DFT results

ZnMg5O6 [P-6m2]; LDA+U; average volume per atom 11 Å^3/atom
SnGe2O6 [Pbcn]; r2SCAN; average volume per atom 10 Å^3/atom
In2SrI4 [C2/m]; r²SCAN+rVV10; average volume per atom 42 Å^3/atom
nickeline (NiAs) [P63/mmc], +1.5% biaxial strain in the (10-10) plane; LDA; average volume per atom 14 Å^3/atom [measured: unstrained NiAs (P63/mmc): volume 14.07 Å³/atom (diffraction)]
Cd2ZnS3 [P-3m1]; LDA+U; average volume per atom 18 Å^3/atom
Ge4SiC5 [Cm], +1.5% uniaxial strain along [010]; PBEsol; average volume per atom 12 Å^3/atom
2H-AlCuO2 [P6_3/mmc]; PBEsol; average volume per atom 10 Å^3/atom [measured: volume 9.99 Å³/atom (diffraction)]
YNiRhIn [F-43m]; r2SCAN; average volume per atom 18 Å^3/atom
Rh4Mg2SrSi4 [I-42m], at 5 gigapascals; PBEsol; average volume per atom 17 Å^3/atom
MoSiO4 [Cc]; r²SCAN+U; average volume per atom 11 Å^3/atom
Mn6ZrGe5Sb [P-6m2]; r2SCAN; average volume per atom 15 Å^3/atom
In2RhSc3 [Cmmm]; r2SCAN; average volume per atom 20 Å^3/atom